[r²SCAN] Ba6O5F (C2/m), at 300 K: median mean free path of heat-carrying phonons = 51 nm, median phonon group velocity (heat-carrying modes) = 2.1 km/s, median relaxation time τ of the heat carriers = 20 ps
[r²SCAN] Lu2O2S (P-3m1), at a temperature of 600 K: median mean free path of heat-carrying phonons = 25 nm, median phonon group velocity (heat-carrying modes) = 2.5 km/s, median relaxation time τ of the heat carriers = 10 ps
[HSE06] Rb6CrF12 (P-1): computed electronic band gap = 2.70 eV
[r2SCAN+rVV10] AgSbSBr2 (Cmcm): NN Ag–S separation = 2.52 angstrom, NN Sb–S separation = 2.57 angstrom, NN Sb–Br separation = 2.86 angstrom
[HSE06] NaCa2MoF8 (Cmmm): largest sphere-integrated Mo moment magnitude = 1.76 μ_B
[HSE06] BaMgF4 (Cmcm), +3% uniaxial strain along [010]: atomic volume = 14.8 A^3/atom [measured: unstrained BaMgF4 (Cmc21): volume = 14.47 Å³/atom (150 K, diffraction)]
[r2SCAN+rVV10] tetragonal Ti5Si4(001) on a tetragonal BaS3(001) substrate: shortest film–substrate distance = 2.32 angstrom, dipole potential step across the interface = -0.93 eV
[r²SCAN] Zr6P2N (C2/m): enthalpy of formation = -1.25 eV/atom
[r²SCAN] MgZn6Al2 (Immm): plasma energy ħω_p = 7.13 eV, Fermi velocity vF (rms) = 10.3 ×10⁵ m/s, ρ0 × λ = 10.6 ×10⁻¹⁶ Ω m², smallest principal plasma frequency = 6.76 eV, maximum Drude plasma frequency = 7.80 eV, ρλ product along the best axis = 9.87 ×10⁻¹⁶ Ω m²
[r2SCAN + SOC] TaMnCoAl (F-43m) (remark: The undoped crystal's own electrons and holes change the coefficient by 10 μV/K or more up to 10¹⁹ per cm³ at 600 K and up to 10²⁰ at 900 K, and the second set's often at heavier doping and lower temperature too. Those values hang on the gap, and on giving electrons and holes the same relaxation time. HSE06 gives these bands a gap of 1.33 eV): undoped Seebeck coefficient at room temperature in the density-of-states scattering model = 564 uV/K, undoped Seebeck coefficient at 600 K in the density-of-states scattering model = 303 uV/K, undoped Seebeck coefficient at 900 K in the density-of-states scattering model = 187 uV/K
[HSE06+BSE] BeZnSe2 (Cm), uniaxial [010] strain of +1.6%: RI at 589 nm (incl. excitons) = 2.753
[r²SCAN] ScAg2Zn (Fm-3m): density of states within about 0.2 eV of the Fermi energy = 0.578 states/eV per atom, average Fermi velocity = 5.506 10⁵ m/s, intraband plasma frequency ωp (isotropic average) = 5.405 eV, (ρλ)_avg over directions = 10.47 10⁻¹⁶ Ω m²
[r2SCAN with HSE06 band edges] CaPdP2O7 (Imma), vacancy on the Ca sublattice (V_Ca), in the growth environment that most promotes this defect (remark: further charges may be stable): energy of defect formation with the Fermi level at the gap centre = 0.85 eV
[r2SCAN+U] BiNi2O4 (Fd-3m): bulk modulus K = 158 GPa
[HSE06+D3] cubic CdSe (F-43m): atomic volume = 27.7 A^3/atom [measured: CdSe (P63mc): volume = 28.05 Å³/atom (diffraction)]
[HSE06] CmSb5O12 (R-3m): computed electronic band gap = 4.65 eV